{"formula": "Sr2OS", "sg": "R-3m", "xc": "PET-OMat-S (machine-learned potential)", "remark": "without LO-TO splitting", "highest-frequency Γ mode without LO–TO splitting [cm⁻¹]": 309}
{"formula": "Sc4InB2S", "sg": "P-6m2", "xc": "DFT-PBEsol", "remark": "without LO-TO splitting", "highest-frequency Γ mode without LO–TO splitting [cm⁻¹]": 554}
{"formula": "Fe7Pb", "sg": "I4/mmm", "xc": "PET-OMat-S (machine-learned potential)", "remark": "without LO-TO splitting", "highest-frequency Γ mode without LO–TO splitting [cm⁻¹]": 271}
{"formula": "wurtzite indium monophosphide", "case": "biaxial ε_∥ = -0.8%, (11-20) plane", "expt.": "InP (F-43m): highest zone-centre phonon 304 cm⁻¹ (at room temperature, by Raman scattering, on a single crystal)", "xc": "DFT-PBEsol", "remark": "without LO-TO splitting", "highest-frequency Γ mode without LO–TO splitting [cm⁻¹]": 333}